{"compound": "Hg2CdBe3Te6", "space_group": "I-42d", "method": "r2SCAN+rVV10", "shear modulus [GPa]": 25, "E [GPa]": 64}
{"compound": "Cu(001) deposited on LiCl(110)", "method": "r2SCAN+rVV10", "remark": "this method failed a lab check: a work of adhesion's change between two substrates", "W_sep [J/m²]": 0.58, "adhesion energy Wad (capped at twice the metal's surface energy) [J/m²]": 0.58, "Young contact angle θY [°]": 135}
{"compound": "Al12Mg16Y", "space_group": "R3m, rhombohedral", "method": "r2SCAN", "bare plasma frequency ωpl [eV]": 3.65, "Fermi velocity vF (rms) [×10⁵ m/s]": 5.99, "product of resistivity and mean free path [×10⁻¹⁶ Ω m²]": 24.3, "min. plasma freq. [eV]": 3.61, "maximum plasma frequency [eV]": 3.74, "product of resistivity and electron mean free path along the most favourable axis [×10⁻¹⁶ Ω m²]": 23.8}
{"compound": "Ga2Mg3Ca3", "space_group": "P-62m, hexagonal", "method": "PBEsol+D3", "remark": "doubtful: it includes the strain energy of another functional's geometry", "heat of formation [eV atom⁻¹]": -0.24}
{"compound": "ordered Cu5Sn0.5Ge0.5", "space_group": "C2/m, monoclinic", "system": "at 3 GPa", "method": "LDA (VWN)", "DOS within ~0.4 eV of EF [states/eV per atom]": 0.285}
{"compound": "RbBiCu2Cl6", "space_group": "R-3", "method": "r2SCAN+rVV10", "atomic volume [A^3/atom]": 29.9}
{"compound": "AlGaSr2Se5", "space_group": "Cmc21, orthorhombic", "system": "magnesium atom occupying an aluminum lattice site (MgAl)", "method": "r2SCAN+rVV10 with HSE06 band edges", "remark": "further charges may be stable", "zero-phonon line (ZPL) for electron capture at q = 0 [eV]": 1.88, "relaxation energy for electron capture in charge state 0 [eV]": 0.71, "average phonon energy for electron capture in charge state 0 [meV]": 23, "lower limit of the Huang-Rhys parameter for electron capture at q = 0": 30.8, "classical activation energy for non-radiative electron capture by a centre of charge 0 [eV]": 0.49, "Eem (radiative e⁻ capture, initial charge 0) [eV]": 1.17}
{"compound": "Cr2ThO4", "space_group": "I41/a", "method": "r2SCAN+U", "computed VBM–CBM gap [eV]": 2.40}
{"compound": "Ag3K2RbSb2", "space_group": "R-3m, rhombohedral", "method": "r2SCAN+rVV10", "atomic volume [A^3/atom]": 30.8}
{"compound": "NbTi5C2N4", "space_group": "Amm2, orthorhombic", "method": "AM05", "DOS within ~0.4 eV of EF [states/eV per atom]": 0.481}
{"compound": "TiCrLaCaO6", "space_group": "Pc, monoclinic", "method": "r2SCAN+U", "shear modulus [GPa]": 103, "E [GPa]": 262, "transverse contraction ratio": 0.27, "ρ [g/cm³]": 5.40, "bulk modulus of elasticity [GPa]": 190, "elastic anisotropy (universal index)": 0.04}
{"compound": "SiSe2", "space_group": "Ibam", "system": "at 6 GPa", "expt.": "SiSe2 (phase not stated) at ambient pressure: band gap 2.4 eV", "method": "HSE06+D3", "computed VBM–CBM gap [eV]": 2.06}
{"compound": "CrTaO4", "space_group": "C2/m", "method": "r2SCAN+U", "elastic stiffness constant C44 [GPa]": 50.8, "elastic stiffness constant C55 [GPa]": 55.9, "elastic stiffness constant C66 [GPa]": 55.9, "elastic stiffness constant C15 [GPa]": -2.7, "elastic stiffness constant C25 [GPa]": -7.2, "elastic stiffness constant C35 [GPa]": 7.5}
{"compound": "ordered InP0.4As0.4Sb0.2", "space_group": "Cm, monoclinic", "system": "+0.8% uniaxial strain along [100]", "method": "r2SCAN", "cell parameter a [angstrom]": 14.46, "b lattice parameter [angstrom]": 4.322, "lattice parameter c [angstrom]": 10.59, "ρ [g/cm³]": 5.257, "average distance from each atom to its closest neighbor [angstrom]": 2.608, "shortest P–X distance (X in the first shell) [angstrom]": 2.567}
{"compound": "γ-CuI", "expt.": "C11 45.1 GPa (sphalerite), C12 30.7 GPa (sphalerite)", "method": "vdW-DF3-opt2", "G_iso [GPa]": 14.2, "polycrystalline Young's modulus E [GPa]": 38.5, "polycrystalline Poisson's ratio ν": 0.354, "elastic constant C11 [GPa]": 54.6, "elastic constant C12 [GPa]": 38.5, "elastic constant C13 [GPa]": 38.5}
{"compound": "TiBi2O5", "space_group": "Cmc21, orthorhombic", "method": "HSE06", "computed minimum direct energy gap [eV]": 3.88}
{"compound": "ZnCoS2", "space_group": "I-42d", "system": "temperature: 300", "method": "Boltzmann equation in r2SCAN+rVV10", "remark": "without scattering by spins", "direction-averaged lattice thermal conductivity κL at 300 K from dispersion-corrected r2SCAN [W/mK]": 36.4, "lattice thermal conductivity along the least conductive direction at 300 K (BTE, r2SCAN) [W/mK]": 36.27, "κL,max/κL,min at 300 K (r2SCAN, BTE)": 1.01}
{"compound": "Sm3Rh2", "space_group": "R-3", "method": "r2SCAN", "spectral reflectance R(λ) at 450 nm [%]": 56, "spectral reflectance R(λ) at 550 nm [%]": 57, "spectral reflectance R(λ) at 633 nm [%]": 56, "spectral reflectance R(λ) at 650 nm [%]": 56}
{"compound": "NaBaIrH6", "space_group": "F-43m", "method": "r2SCAN", "electron density-of-states effective mass [m_0]": 1.4, "effective density of states in the conduction band at 300 K [cm^-3]": 3.9e+19, "energy separation to the next conduction band [eV]": 2.34, "effective hole mass [m_0]": 48, "density of states effective mass of holes [m_0]": 45, "effective density of states in the valence band at 300 K [cm^-3]": 7.5e+21}
{"compound": "La3NS3", "space_group": "Pnma", "system": "(100) surface", "method": "r2SCAN", "surface ionization energy [eV]": 4.90}
{"compound": "GaSe", "space_group": "C2/m", "system": "Se vacancy, site 4i at 0.34 0 0.94", "method": "DD-RSH-CAM", "remark": "further charges may be stable", "(0/+2) CTL above the VBM [eV]": 0.45, "(0/+2) CTL below the CBM [eV]": 2.07, "(−1/0) CTL above the VBM [eV]": 1.93, "(−1/0) CTL below the CBM [eV]": 0.59, "(−2/−1) CTL above the VBM [eV]": 2.17, "(−2/−1) CTL below the CBM [eV]": 0.34}
{"compound": "Zn2V5C3", "space_group": "R-3m, rhombohedral", "method": "r2SCAN", "density of electronic states at εF [per eV per atom]": 0.48}
{"compound": "InPt2Ti2", "system": "slab cut parallel to the (100) plane, about 7 Å thick (on the ordered crystal's own axes), with Cu for the outermost Pt", "method": "HSE06", "net spin moment [μB per atom]": 0.23}
{"compound": "AlGaSrS4", "space_group": "P4/nbm, tetragonal", "system": "iron atom occupying a gallium lattice site (FeGa)", "method": "HSE06", "(0/+1) CTL above the VBM [eV]": 0.02, "(0/+1) CTL below the CBM [eV]": 3.72, "(−1/0) CTL above the VBM [eV]": 2.02, "(−1/0) CTL below the CBM [eV]": 1.72}
{"compound": "NdB3O6", "space_group": "C2/c, monoclinic", "system": "valence-band holes", "method": "r2SCAN with spin–orbit coupling", "thermopower S with 1e+18 carriers/cm³ at 900 K [μV/K]": 798, "thermopower S with 1e+19 carriers/cm³ at 900 K [μV/K]": 599, "thermopower S with 1e+20 carriers/cm³ at 900 K [μV/K]": 401, "thermopower S with 1e+21 carriers/cm³ at 900 K [μV/K]": 206}
{"compound": "ordered Ta2W0.5Mo2.5", "space_group": "P4/mmm, tetragonal", "method": "r2SCAN", "spectral reflectance R(λ) at 450 nm [%]": 51, "spectral reflectance R(λ) at 550 nm [%]": 51, "spectral reflectance R(λ) at 633 nm [%]": 56, "spectral reflectance R(λ) at 650 nm [%]": 58}
{"compound": "CuAg2Mo2", "space_group": "I4mm, tetragonal", "system": "at 12 GPa", "method": "HSE12s+SOC", "computed VBM–CBM gap [eV]": 0.00}
{"compound": "Ba2AgAl3Sn4", "space_group": "P-4m2", "method": "r2SCAN", "heat of formation [eV atom⁻¹]": -0.39}
{"compound": "MgAu2HF11", "space_group": "P21/c", "method": "r2SCAN+rVV10", "Bader volume averaged over Mg sites [Å³]": 4.5, "Bader volume averaged over Au sites [Å³]": 14.4, "Bader volume averaged over H sites [Å³]": 0.9, "Bader volume averaged over F sites [Å³]": 15.1}
{"compound": "La3SiN4F", "space_group": "Pnma, orthorhombic", "system": "at 600 K", "method": "r2SCAN", "frequency ω at which the normalized cumulative κL of 100 nm grains reaches 50% [cm⁻¹]": 61, "frequency ω at which the normalized cumulative κL of 100 nm grains reaches 90% [cm⁻¹]": 417}
{"compound": "Sn5Cu6", "space_group": "C2/c, monoclinic", "expt.": "volume 17.78 Å³/atom (diffraction)", "method": "vdW-DF-cx", "atomic volume [A^3/atom]": 17.6}
{"compound": "Cs2CO3", "space_group": "Pnma", "system": "holes", "method": "r2SCAN with spin–orbit coupling", "remark": "The holes are so heavy that they may hop rather than move in bands, which the calculation assumes", "thermopower S with 1e+18 carriers/cm³ at 600 K [μV/K]": 804, "thermopower S with 1e+19 carriers/cm³ at 600 K [μV/K]": 605, "thermopower S with 1e+20 carriers/cm³ at 600 K [μV/K]": 407, "thermopower S with 1e+21 carriers/cm³ at 600 K [μV/K]": 204}